r²SCAN+rVV10 with HSE06 band edges run on MgAl2Se4(0001)/La2Pd2O5(100) stack finished: valence band offset (film relative to the substrate) = 0.140 eV, conduction band offset (film relative to the substrate) = -0.763 eV
r²SCAN+rVV10 run on amorphous Si-Ba-O-N (cation ratio Si:Ba = 95:5, N/(N+O) = 0.19) (remark: a learned potential made the glass) finished: dielectric constant (electronic part) = 2.49, static dielectric constant ε0 = 5.29
r²SCAN+rVV10 run on K3NaNp2S6 (space group C2/m) finished: magnetic moment per atom = 0.00 μB/atom
DFT (r2SCAN) run on Mg5In (space group Cmmm) finished: Im ε_inter at ħω = 3 eV = 4.0, Im ε_inter at ħω = 5 eV = 0.77
DFT (r2SCAN) run on MgWRh2 (space group P4/mmm) finished: free-carrier plasma energy without interband screening = 6.45 eV, lowest of the three principal unscreened plasma energies = 6.25 eV, first (lowest) plasmon energy = 11.18 eV, negative of the ratio of the real to the imaginary part of the permittivity at 633 nm = 0.07, total solar absorptance of an opaque surface = 36 %, fraction of daylight transmitted by a 10-nm-thick film = 18 %
DFT (r2SCAN) run on Mg5Pt6In (space group Immm) finished: Im ε_inter at ħω = 3 eV = 11, Im ε_inter at ħω = 5 eV = 5.4
DFT (r2SCAN) run on Ca2TiO4 (space group I4/mmm) finished: bulk-to-shear modulus ratio = 1.70, longitudinal wave velocity = 8.67 km/s, transverse sound velocity = 4.97 km/s, vm = 5.52 km/s, Debye characteristic temperature = 711 K, minimum phonon thermal conductivity = 1.9 W m⁻¹ K⁻¹
hybrid DFT (HSE06) run on CdICl (space group P2_1/m) finished: calculated lowest direct bandgap = 3.51 eV, calculated Eg (with SOC) = 3.25 eV, calculated smallest direct gap including spin–orbit coupling (SOC) = 3.32 eV
DFT (r2SCAN) run on V11Cr (space group Cmmm) finished: E_f = 0.01 eV/atom
r²SCAN with HSE06 band edges run on MgZn3O4 (space group Pmn2_1), oxygen interstitial (O_i) finished: zero-phonon line energy E_ZPL for capture of an electron by the defect with charge +1 = 2.35 eV, relaxation energy for electron capture in charge state +1 = 0.72 eV, average phonon energy ⟨ħω⟩ for electron trapping at a defect of charge +1 = 98 meV, lower limit of the Huang-Rhys parameter for electron capture at q = +1 = 7.4, classical electron capture barrier for charge state +1 = 0.92 eV, emission peak energy for radiative electron capture in charge state +1 = 1.63 eV
r²SCAN+U run on FeH2P2O7 (space group C2/c) finished: root-mean-square displacement of iron atoms along a at 298 K = 0.085 Å, b-axis RMS displacement of Fe at 298 K = 0.079 Å, u_rms,∥c(Fe, 298 K) = 0.090 Å, root-mean-square displacement of hydrogen atoms along a at 298 K = 0.158 Å, b-axis RMS displacement of H at 298 K = 0.130 Å, u_rms,∥c(H, 298 K) = 0.151 Å
r²SCAN+U+rVV10 run on CuC2O4·3H2O (space group Pcca) finished: E_f = -1.09 eV/atom
r²SCAN+rVV10 run on InSe(0001) [P6_3/mmc]/AlGaAs2(100) [zincblende (110)] stack finished: W_sep = 0.199 J/m^2, minimum distance across the interface d_min = 3.45 Å, interface dipole = -0.00472 eV
DFT (r2SCAN) run on Y4FeBi (space group C2/c) finished: avg. Bader charge (Y) = 1.10 e, avg. Bader charge (Fe) = -2.34 e, avg. Bader charge (Bi) = -2.05 e
r²SCAN with HSE06 band edges run on Mg on an AlAs(001) substrate (remark: this method failed a lab check: a barrier's change between two contacts on one III–V crystal; this method failed a lab check: a barrier's change between two nitrides or other such compounds on Si or Ge) finished: Schottky barrier Φn = 0.76 eV, Schottky barrier Φp = 1.23 eV
DFT (r2SCAN) run on K4PbGe3 (space group P-4b2) finished: phonon thermal conductivity κph in the direction where it is highest, from the Boltzmann equation with r2SCAN at 300 K = 0.27 W m⁻¹ K⁻¹
r²SCAN+rVV10 run on Rb2Ca2US6 (space group C2/m) finished: calculated lowest direct bandgap = 1.31 eV, calculated Eg (with SOC) = 1.16 eV
DFT (r2SCAN) run on K2BaTa2O7 (space group I4/mmm) finished: bulk-to-shear modulus ratio = 1.84, longitudinal wave velocity = 5.41 km/s, transverse sound velocity = 3.04 km/s, vm = 3.38 km/s, Debye characteristic temperature = 410 K, minimum phonon thermal conductivity = 1.1 W m⁻¹ K⁻¹
DFT (r2SCAN) run on VRh2Pt (space group Ama2) finished: avg. Bader charge (V) = 1.34 e, avg. Bader charge (Rh) = -0.33 e, avg. Bader charge (Pt) = -0.69 e
DFT (r2SCAN) run on Ba3TaAs3O (space group Pnma) finished: magnetic moment per atom = 0.00 μB/atom
DFT (PBEsol) run on TaPd (space group P4/nmm) finished: electrical resistivity at 300 K = 15.5 μΩ cm
r²SCAN with HSE06 band edges run on MgGa2SiAs4 (space group I-42m), V on Mg's site (remark: further charges may be stable) finished: zero-phonon line for hole capture in charge state 0 = 0.88 eV, reorganization energy for hole capture by the q = 0 defect = 0.21 eV, mean phonon energy of the q → q + 1 hole-capture transition with q = 0 = 22 meV, lower bound on the electron–phonon coupling strength (Huang–Rhys S) for hole capture at defect charge 0 = 9.5, classical barrier ΔEb for non-radiative hole capture in the 0 charge state = 0.54 eV, emission peak energy for radiative hole capture in charge state 0 = 0.67 eV
OFR2 run on Ag2CuIn2 (space group C2/m), +3% biaxial strain in the (010) plane finished: electronic density of states near the Fermi level (within about 0.2 eV) = 0.316 states/eV per atom
RPBE run on C15 TaV2 (space group Fd-3m) finished: unit-cell parameter a = 7.180 Å; vs measured: a = 7.16 Å (diffraction)